First-principles data

We ran r2SCAN on La2Sn2O7 (Fd-3m) and found that its electron effective mass is 0.37 m_e.
When AgBr (Fm-3m) is measured, the electron mass is 0.29 m_e (weighted average over directions). When trigonal AgBr (P-3m1) is calculated with r2SCAN, the electron effective mass is 0.31 m_e.
We ran r2SCAN on monoclinic ZnGeSiO<sub>5</sub> (C2/c) and found that its electron effective mass is 0.36 m_e.
We ran LDA+U on monoclinic Mg<sub>2</sub>Cd<sub>2</sub>ZnHgTe<sub>6</sub> (C2) and found that its electron effective mass is 0.09 m_e.
When rhombohedral NaNGeO (R3m) is calculated with MS2, the electron effective mass is 0.34 m_e.
We ran GLLB-SC on cubic Tl<sub>2</sub>SiF<sub>6</sub> (Fm-3m) and found that its electron effective mass is 0.59 m_e.
When dolomite CaMgC2O6 (R-3) is calculated with PBEsol, the electron effective mass is 1.75 m_e.
When rhombohedral KNbO3 (R3m) (at 6 GPa) is calculated with PBEsol, the electron effective mass is 0.51 m_e.
We ran AM05 on rock-salt CaSe (biaxial ε<sub>∥</sub> = -1%, (001) plane) (remark: doubtful) and found that its electron effective mass is 0.37 m_e.
We ran r2SCAN on monoclinic ordered Li<sub>2</sub>Hf<sub>0.5</sub>Ti<sub>0.5</sub>N<sub>2</sub> (P2/m) and found that its electron effective mass is 0.91 m_e.
When YSc2Ga2N5 (R3m) (on the lattice of YSc2In2N5) is calculated with RPBE, the electron effective mass is 0.50 m_e.
We ran LDA on CuAu-ordered Ga<sub>0.5</sub>Al<sub>0.5</sub>N (biaxial ε<sub>∥</sub> = +0.8%, (001) plane) and found that its electron effective mass is 0.28 m_e.
We ran PBEsol on cristobalite-like BPO<sub>4</sub> (biaxial ε<sub>∥</sub> = +1%, (100) plane) and found that its electron effective mass is 0.58 m_e.
In the lab, unstrained SiC (6H, P63mc) shows an electron mass of 0.69 m_e. We ran PBEsol on 6H-SiC (P63mc) (+3% uniaxial strain along [0001]) and found that its electron effective mass is 0.67 m_e.
We ran GFN1-xTB (tight binding) on w-BN ((11-20) biaxial strain, ε<sub>∥</sub> = +1.6%, ε<sub>⊥</sub> = 0) and found that its electron effective mass is 1.38 m_e.
When an isolated sheet of WSeTe (biaxially strained in plane by -2%) is calculated with PBE, the electron effective mass is 0.53 m_e.
When B1 SrSe (+1.5% axial strain along [001] at fixed cross-section) is calculated with PBEsol (remark: doubtful), the electron effective mass is 0.38 m_e.
We ran vdW-DF-C09 on B2NP (I-42d) (+1% biaxial strain in the (110) plane) and found that its electron effective mass is 0.34 m_e.
Measurements on unstrained Bi2O2Se (I4/mmm) find an electron mass of 0.37 m_e (along c). When Bi2O2Se (I4/mmm) (+0.75% biaxial strain in the (001) plane) is calculated with PBEsol, the electron effective mass is 0.15 m_e.
We ran PBEsol on cubic Mg<sub>2</sub>GeO<sub>4</sub> (Fd-3m) (biaxial ε<sub>∥</sub> = +2.25%, (001) plane) and found that its electron effective mass is 0.31 m_e.
We ran r2SCAN on orthorhombic SnO (Pbca) and found that its electron effective mass is 0.61 m_e.
We ran PBE on trigonal In<sub>2</sub>ScN<sub>3</sub> (P-3m1) and found that its electron effective mass is 0.15 m_e.
We ran PBEsol on delafossite CuScO<sub>2</sub> (R-3m) and found that its electron effective mass is 0.64 m_e.
We ran PBEsol on cubic KAlSi (F-43m) (remark: doubtful: the gap is so narrow that the bands may be inverted) and found that its electron effective mass is 0.03 m_e.
We ran r2SCAN+rVV10 on tetragonal NaAlSnS<sub>4</sub> (I-4) and found that its electron effective mass is 0.53 m_e.
In the lab, ZnSe (F-43m) shows an electron mass of 0.14 m_e (zincblende, 300 K). When cubic ZnSe is calculated with PBE, the electron effective mass is 0.10 m_e.
When chalcopyrite LiGaTe2 (I-42d) is calculated with optB88-vdW, the electron effective mass is 0.20 m_e.
When 2H-SnS<sub>2</sub> (P-3m1) (biaxial ε<sub>∥</sub> = -0.5%, (0001) plane) is calculated with r2SCAN+D3(BJ), the electron effective mass is 0.43 m_e.
We ran r2SCAN+D4 on monoclinic Bi(OH)S (P2<sub>1</sub>) and found that its electron effective mass is 0.32 m_e.
We ran r2SCAN on rhombohedral Na<sub>2</sub>Sn<sub>2</sub>O<sub>3</sub> (R32) and found that its electron effective mass is 1.36 m_e.
We ran PBEsol on cubic perovskite CsCdF3 (Pm-3m) ((001)-plane biaxial strain: +2%, cell clamped out of plane) and found that its electron effective mass is 0.40 m_e.
When rhombohedral NaNCO (R3m) is calculated with LDA, the electron effective mass is 0.61 m_e.